Computed values

BiSbCl (C2/m) by r2SCAN+rVV10 => V/N 30 Å^3/atom
CdI6Zr (P-31m, #162) by r2SCAN+rVV10 => V/N 39 Å^3/atom
BaF6Pb (R-3, #148) by r²SCAN => V/N 15 Å^3/atom [measured: BaF6Pb (R-3m): volume = 15.08 Å³/atom (diffraction)]
Ba5PtSb2 (Pnma, #62) by r2SCAN+rVV10 => V/N 39 Å^3/atom
AuKNa2S2 (Pnnm, #58) by r2SCAN+rVV10 => V/N 23 Å^3/atom
Sr2AgHgBi2 (P3m1), +0.75% biaxial strain in the (0001) plane by MACE-MPA-0 (machine-learned potential) => V/N 32 Å^3/atom
AuSr (R-3m, #166) by vdW-DF-C09 => V/N 33 Å^3/atom [measured: AuSr (P21/m): volume = 29.10 Å³/atom (diffraction)]
HfNi5Sb (P4/mmm, #123) by r²SCAN => V/N 14 Å^3/atom
CoCuF6Li (P4_2nm, #102) by r2SCAN+U => V/N 11 Å^3/atom
BaCm2F8 (C2/m, #12) by r²SCAN => V/N 15 Å^3/atom
F7Fr3Pu (Cm, #8) by r²SCAN => V/N 25 Å^3/atom
Pd2YZn4 (P4_2/mnm, #136) by r²SCAN => V/N 17 Å^3/atom
Ga2MgSe2Te2 (C2, #5) by LDA => V/N 28 Å^3/atom
CdPt5Sb (P4/mmm, #123) by TM => V/N 17 Å^3/atom
Cu3La2Zn2 (C2/m, #12) by r²SCAN => V/N 21 Å^3/atom
Ga6LiTi (P4/mmm, #123) by r²SCAN => V/N 16 Å^3/atom
Ti5Ta5Si6 (Amm2) by r²SCAN => V/N 15 Å^3/atom
SrTa2O6 (Pnma) by AM05 => V/N 13 Å^3/atom [measured: volume = 13.12 Å³/atom (diffraction)]
As3KO12Th2 (C2/c, #15) by r²SCAN => V/N 15 Å^3/atom
Ge2La2Lu2O (I4/mmm, #139) by HSE12s => V/N 24 Å^3/atom
C2Sc3Sn (P6_3/mmc, #194) by GGA-PBEsol => V/N 16 Å^3/atom
AsCaSY (R3m, #160) by GGA-PBEsol => V/N 23 Å^3/atom
C2GeSbV4 (P-6m2, #187) by r²SCAN => V/N 13 Å^3/atom
BBr3 (P6_3/m, #176), at 1 GPa by PBEsol+D3 => V/N 26 Å^3/atom [measured: BBr3 (P63/m) at ambient pressure: volume = 30.65 Å³/atom (diffraction)]